How well do first-principles methods describe fluorite-type NiSi2?

### Entropy at 300 K
| source | value | notes |
|---|---|---|
| PET-OMAD-S (machine-learned potential) | 64.17 J/(K mol NiSi2) | calculated |
| PBEsol | 64.83 J/(K mol NiSi2) | calculated |
| r²SCAN | 62.67 J/(K mol NiSi2) | calculated |
| expt. | 65.3 J/(mol K) | standard entropy, 298 K |

### Density
| source | value | notes |
|---|---|---|
| PBEsol | 4.873 g/cm³ | calculated |
| PBE | 4.727 g/cm³ | calculated |
| revTPSS | 4.92 g/cm³ | calculated |
| LDA | 4.968 g/cm³ | calculated |
| r2SCAN+rVV10 | 4.91 g/cm³ | calculated |
| r²SCAN | 4.89 g/cm³ | calculated |
| expt. | 4.8 g/cm³ | cubic, calculated from X-ray lattice constants |
| expt. | 4.84 g/cm³ | C1 (CaF2 type) |

### Plasma energy
| source | value | notes |
|---|---|---|
| r2SCAN+rVV10 | 5.317 eV | calculated |
| r2SCAN, from the optical spectrum | 5.37 eV | calculated |
| BEEF-vdW | 5.699 eV | calculated |
| PBE | 5.67 eV | calculated |
| GAM | 5.568 eV | calculated |
| r²SCAN | 5.36 eV | calculated |
| optB86b-vdW | 5.651 eV | calculated |
| vdW-DF2 | 6.007 eV | calculated |
| PBEsol | 5.541 eV | calculated |
| LDA | 5.642 eV | calculated |
| MS-PBEl | 5.479 eV | calculated |
| r2SCAN, from the Fermi surface | 5.46 eV | calculated |
| expt. | 4.6 eV | Drude fit to optical constants |

### Thermal expansion at 300 K
| source | value | notes |
|---|---|---|
| first-order quasi-harmonic phonons in HSE06 (with r2SCAN's k-mesh correction) | 10 10⁻⁶/K | calculated |
| r²SCAN | 9.9 10⁻⁶/K | calculated |
| PET-OMAD-S (machine-learned potential) | 11.46 10⁻⁶/K | calculated |
| fully quasi-harmonic phonons in HSE06 (with r2SCAN's k-mesh correction) | 10.5 10⁻⁶/K | calculated |
| r2SCAN, quasi-harmonic to first order | 9.9 10⁻⁶/K | calculated |
| PBEsol | 9.892 10⁻⁶/K | calculated |
| expt. | 12.06 10⁻⁶/K | - |

### Resistivity at 300 K
| source | value | notes |
|---|---|---|
| r²SCAN | 11.58 μΩ cm | calculated |
| PBEsol | 10.89 μΩ cm | calculated |
| phonons alone in r2SCAN, at 300 K | 11.69 μΩ cm | calculated |
| expt. | 50 μΩ cm | 295 K |

### Lattice constant a
| source | value | notes |
|---|---|---|
| r²SCAN | 5.384 Å | calculated |
| PBE | 5.444 Å | calculated |
| LDA | 5.358 Å | calculated |
| PBEsol | 5.39 Å | calculated |
| expt. | 5.395 Å | fluorite |
| expt. | 5.39 Å | fluorite |
| expt. | 5.416 Å | cubic |